Q: What does hybrid DFT (HSE06) give for ScRuPtIn in No. 216?
A: The bandgap calculated with spin–orbit coupling (SOC) is 0.00 eV.

Q: What does PET-MAD-S 1.6 (machine-learned potential) give for GaN (+1% (11-20) biaxial strain)?
A: The volume is 11.5 Å^3/atom.
Measurements on unstrained GaN (P63mc) find a volume of 11.52 Å³/atom (diffraction).

Q: What does HSE06+SOC give for holes in SrV2O6 in Pnma (remark: The holes are so heavy that they may hop rather than move in bands, which the calculation assumes)?
A: The Seebeck coefficient at 300 K and a carrier concentration of 1e+18 cm⁻³ is 762 μV/K, the Seebeck coefficient at 300 K and a carrier concentration of 1e+19 cm⁻³ is 564 μV/K, the Seebeck coefficient at 300 K and a carrier concentration of 1e+20 cm⁻³ is 367 μV/K and the Seebeck coefficient at 300 K and a carrier concentration of 1e+21 cm⁻³ is 181 μV/K.

Q: What does r2SCAN+D4 give for Bi2Te in P-3m1?
A: The shear modulus is 18 GPa and the Young's modulus is 45 GPa.

Task: estimate the rVV10 result for Ga$_{4}$Al$_{4}$Se$_{7}$S in No. 156.
Answer: E$_{form}$ -0.66 eV per atom

Q: What does PET-MAD-S 1.6 (machine-learned potential) give for HfSn$_{2}$GeO$_{8}$ in No. 47?
A: The softest optical mode frequency at q = 0 (negative if unstable) is 75.66 cm^-1, the mean κ$_{lat}$ (T = 300 K) is 18.25 W/(m K) and the lattice thermal conductivity (κ$_{xx}$ + κ$_{yy}$ + κ$_{zz}$)/3 at 300 K with one isotope per element is 18.60 W/(m K).

Task: estimate the r2SCAN+SOC result for Pb$_{5}$S$_{2}$I$_{6}$ in No. 12.
Answer: r2SCAN-calculated gap including spin-orbit effects 1.60 eV
As measured, it has an optical gap of 2.0 eV (approximate value, reflection spectra).

Q: What does hybrid DFT (HSE06) give for tetragonal AgInSe$_{2}$ (+0.5% (110) biaxial strain)?
A: The softest optical mode frequency at q = 0 (negative if unstable) is 31.45 cm^-1.

Task: estimate the r2SCAN+rVV10 with HSE06 band edges result for a $\mathrm{V_{Sb}}$ center in ordered In$_{0.75}$Al$_{0.25}$Sb in No. 121 (remark: further charges may be stable).
Answer: transition level ε(−/+) measured from the VBM 0.45 eV, transition level ε(−/+) measured down from the CBM 0.38 eV, transition level ε(3−/−) measured from the VBM 0.74 eV and transition level ε(3−/−) measured down from the CBM 0.09 eV

Q: What does DFT (r2SCAN) give for MnCuAl$_{2}$ in No. 123?
A: The theoretical density is 5.37 g/cc.

Task: estimate the r2SCAN+rVV10 result for LiSrIn$_{4}$ in No. 63.
Answer: magnetic moment per atom 0.00 μB per atom

Q: What does DFT (r2SCAN) give for Sr2InGa4Al3 in P-4m2?
A: The principal EFG component V$_{zz}$ at the Sr site is 1.69 ×10²¹ V/m², the EFG asymmetry parameter η at the Sr site is 0.21, the absolute value of eQV_zz/h at the strontium nucleus is 12.5 MHz, the highest NQR transition frequency for Sr is 2.07 MHz, the principal EFG component V$_{zz}$ at the In site is -7.73 ×10²¹ V/m² and the EFG asymmetry parameter η at the In site is 0.00.

Task: estimate the DFT (r2SCAN) result for YGaIrO6 in P-31c.
Answer: hydrostatic pressure coefficient of the energy gap -4.4 meV/GPa, calculated band gap volume deformation potential 0.70 eV, calculated dE_g^dir/d ln V 0.91 eV, d(log moment)/d(log volume) 0.12 and bulk modulus 157 GPa

Task: estimate the hybrid DFT (HSE06) result for SiTe in R3m.
Answer: calculated minimum direct energy gap 0.37 eV

Q: What does DFT (r2SCAN) give for the (111) facet of B2 RuAl (a half-occupied layer of Ru termination above Al)?
A: The change in distance of the outermost Ru atoms from the slab midplane on relaxation is -0.45 Å.

Task: estimate the optB88-vdW result for Mg3BN3 in P63/mmc.
Answer: calculated lowest direct bandgap 1.291 eV

Q: What does DFT (r2SCAN) give for Sc$_{4}$BSeS$_{2}$ in No. 119?
A: The interband imaginary permittivity ε″ at 3 eV is 6.5 and the interband imaginary permittivity ε″ at 5 eV is 7.4.

Q: What does r2SCAN+SOC give for holes in Mg2HgCdSe4 in I-42m?
A: The largest ratio of power factor to scattering time at 300 K with a thermopower of at least 100 μV/K in magnitude is 8.6 ×10¹⁰ W/(m K² s).

Q: What does DFT (r2SCAN) give for ZnNi$_{2}$O$_{4}$ in No. 88?
A: The energy above hull (E$_{hull}$) is 0.0 meV atom⁻¹, the cohesive energy is 4.44 eV per atom and the theoretical density is 5.99 g/cc.

Q: What does HSE06+SOC give for conduction electrons in KBO$_{2}$ in No. 167?
A: The Seebeck coefficient at 300 K and a carrier concentration of 1e+18 cm⁻³ is -424 μV/K, the Seebeck coefficient at 300 K and a carrier concentration of 1e+19 cm⁻³ is -231 μV/K and the Seebeck coefficient at 300 K and a carrier concentration of 1e+20 cm⁻³ is -79 μV/K.

Task: estimate the DFT (r2SCAN) result for WNi$_{5}$Rh$_{6}$ in No. 12.
Answer: principal EFG component V$_{zz}$ at the W site -1.46 ×10²¹ V/m² and EFG asymmetry parameter η at the W site 0.13

Task: estimate the DFT (r2SCAN) result for Ta$_{2}$NbMo$_{2}$ in No. 12.
Answer: Bader partial charge averaged over Ta sites 0.31 e, Bader partial charge averaged over Nb sites 0.44 e and Bader partial charge averaged over Mo sites -0.53 e

Q: What does DFT-PBEsol give for Na$_{2}$GeMoN$_{4}$ in No. 82?
A: The volume is 14.2 Å^3/atom.

Q: What does r2SCAN+rVV10 give for C$_{4}$H$_{10}$N$_{8}$O$_{6}$Sr in No. 2?
A: The volume is 9.3 Å^3/atom.
Experimentally, it has a volume of 9.76 Å³/atom (153 K, diffraction).